First-principles data

Within r2SCAN+rVV10 with HSE06 band edges, cubic CdS(110) with a SnS(100) overlayer is found to have a valence offset (film less substrate) of 1.53 eV and a conduction offset (film less substrate) of 0.650 eV. Experiment gives the interface of SnS with CdS a valence band offset of 1.34 eV (SnS's edge is the higher, film, electrodeposited SnS on chemical bath CdS, XPS) and a conduction band offset of 0.24 eV (SnS's edge is the higher, film, electrodeposited SnS; from valence offset and gaps, XPS). N-Nb2O5 was studied in r²SCAN, where its mean electron effective mass equals 0.69 m_e. As measured, Nb2O5 (α) has an electron mass of 4 m_e (oxygen-deficient, n-type, Seebeck effect). Au2MgPd2 (C2/m) was studied in r²SCAN, where its colour CIELAB (L*) equals 80, its colour CIELAB (a*) equals 0.00, its colour CIELAB (b*) equals 5 and its colour CIELAB (C*) equals 5. a SrGd2O4(001)/GaAs(110) junction was studied in r2SCAN+rVV10, where its work of separation equals 0.758 J/m², its shortest distance across equals 1.89 Å and its interface dipole equals -1.58 eV. Within r²SCAN, PtSnTe (P213) is found to have a static dielectric constant of 36.9. S substituting for O (next to 1 Ti and 3 Zn) in Zn2TiO4 (P4322) (1 in 16) was studied in DD-PBE0, where its calculated widest gap near the Fermi level equals 3.563 eV and its calculated gap between filled and empty levels equals 3.563 eV. In experiments on undoped Zn2TiO4 (cubic inverse spinel, Fd-3m), the optical gap is 3.56 eV (direct Tauc plot, phase assigned within multiphase powder, diffuse reflectance Tauc plot). The point defect V_Ca in Ca2O6PtSn (P2_1/c) was studied in r2SCAN with HSE06 band edges (remark: further charges may be stable), where its zero phonon line (electron capture at charge -1) equals 2.02 eV, its relaxation energy (electron capture at charge -1) equals 0.52 eV, its mean phonon energy (electron capture at charge -1) equals 70 meV, its lower bound on the Huang Rhys factor (electron capture at charge -1) equals 7.4, its classical barrier to nonradiative capture (electron capture at charge -1) equals 1.09 eV and its emission peak if radiative (electron capture at charge -1) equals 1.50 eV. CaCuGaPd (R3m) was studied in r²SCAN, where its volume equals 19.8 Å³/atom. CaGeO3 wollastonite (P-1) (at 300 K) was studied in r²SCAN, where its lattice thermal conductivity equals 2.7 W/(m K), its isotopically pure lattice thermal conductivity equals 2.7 W/(m K), its lattice thermal conductivity in 100 nm grains equals 2.0 W/(m K), its lattice thermal diffusivity equals 1.3 mm²/s, its isochoric heat capacity equals 2.16 MJ/(m³ K) and its heat capacity weighted anharmonic linewidth percent of frequency equals 3.9. Within HSE06+D3, HP1-S2Si (P2_1/c) (at 4 GPa) (remark: without LO-TO splitting) is found to have a highest zone-center phonon frequency of 626 cm-1. When S2Si (bulk chain structure of edge-sharing tetrahedra, Ibam) at ambient pressure is measured, the highest zone-centre phonon is 630 cm⁻¹ (Raman). Within r²SCAN, BiFO3S (P2_1/m) (remark: has imaginary modes) is found to have a most imaginary phonon frequency of -42 cm-1, a highest phonon frequency of 1038 cm-1 and a highest longitudinal phonon frequency at gamma of 1038 cm-1. MoCrCo2 (P4/mmm) was studied in r²SCAN, where its mean Bader charge (Mo) equals 0.30 e, its mean Bader charge (Cr) equals 0.58 e and its mean Bader charge (Co) equals -0.44 e. Within HSE06, ordered BeS0.5Se0.5 (P-4m2) (at 4 GPa) is found to have a calculated band gap of 3.29 eV. LiNd2RbS4 (Cmcm) was studied in HSE06 (remark: 4f levels left out), where its calculated band gap equals 2.62 eV. Within r²SCAN, Al3Ti (I4/mmm) is found to have a resistivity rise at 300 K of 0.42 % per K, a resistivity at 77 K of 0.94 μΩ cm, a resistivity of 8nm wire along best of three axes at 300 K of 32 μΩ cm, a current weighted mean free path at 300 K of 17 nm, a Drude lifetime at 300 K of 32 fs and an electronic thermal conductivity by Wiedemann Franz at 300 K of 53 W/(m K). Within r2SCAN+rVV10 with HSE06 band edges, a Zn(10-10) contact to GaS monolayer (remark: this method failed a lab check: a barrier's change between two contacts, against spectra) is found to have an electron barrier of 0.700 eV and a hole barrier of 2.57 eV.